Computed values

tetragonal KIBr (I4/mmm, no. 139)
functional: HSE06
theoretical energy band gap: 2.61 eV

triclinic ScInTeS5 (P1, no. 1)
functional: DSH
theoretical energy band gap: 2.81 eV

monoclinic SrNiPdBi2 (P2_1/m, no. 11)
functional: HSE06
theoretical energy band gap: 0.00 eV

monoclinic K2ZrTe3 (P2_1/c, no. 14)
functional: r2SCAN+rVV10
theoretical energy band gap: 0.46 eV

SrInS2Cl (C2/m)
functional: HSE06
theoretical energy band gap: 2.81 eV

tetragonal Ba2NpO4 (I4/mmm, no. 139)
functional: r2SCAN
theoretical energy band gap: 0.99 eV

monoclinic Y4MnSe7 (Cm, no. 8)
functional: HSE06
theoretical energy band gap: 1.35 eV

hexagonal Ni7AuIn4 (P-6m2, no. 187)
functional: vdW-DF3-opt1
theoretical energy band gap: 0.00 eV

monoclinic Cs2PbCoBr6 (C2/m, no. 12)
functional: HSE06
theoretical energy band gap: 3.27 eV

monoclinic V(BF4)2 (C2/c, no. 15)
functional: HSE06
theoretical energy band gap: 5.28 eV

orthorhombic MgB2C2 (Pnnm, no. 58)
functional: HSE06
theoretical energy band gap: 2.25 eV

In3Ga2As3Sb2 (I-4m2), -2.4% uniaxial strain along [100]
functional: sX-LDA
theoretical energy band gap: 0.00 eV

Ag2SeO3 (P21/c)
functional: r2SCAN+rVV10
theoretical energy band gap: 2.17 eV
lab value: band gap = 3.72 eV (powder, diffuse reflectance)

GaAl3N4 (R-3m), -3% biaxial strain in the (0001) plane, other dimensions held
functional: TPSS
theoretical energy band gap: 3.57 eV
lab value: Al0.75Ga0.25N (alloy, wurtzite, P63mc): band gap = 5.25 eV (film, 300 K, deep-UV photoluminescence)

rhombohedral YIn3GaN5 (R3m, no. 160), in the ScIn3GaN5 lattice
functional: evGW0@r2SCAN
theoretical energy band gap: 1.03 eV

tetragonal V4Pt5Pd (P4/mmm, no. 123)
functional: LDA
theoretical energy band gap: 0.00 eV